compound; symmetry; case; theory; V/N [Å3/atom]; observed
monoclinic YSe2F; P2_1/m; -; r2SCAN+rVV10; 22.7; -
trigonal NaFeO6I; P312; -; LDA+U; 11.8; -
tetragonal Ta4Fe5Zn; P4/mmm; -; r2SCAN; 13.9; -
triclinic ZnGa2S2TeSe; P1; +1.6% uniaxial strain along [001]; PBEsol; 23.8; -
(SrxCa1−x)2SiO4 (x = 0.875); P2_1/c; random solid solution; r2SCAN; 13.8; -
baddeleyite-type titanium dioxide; -; -; r2SCAN; 9.7; volume = 8.68 Å³/atom (diffraction)
tetragonal Na2ScH5; P4/mmm; -; r2SCAN; 16.0; -
gamma-nickel orthosilicate; -; -; AM05; 9.2; volume = 9.30 Å³/atom (296 K, diffraction)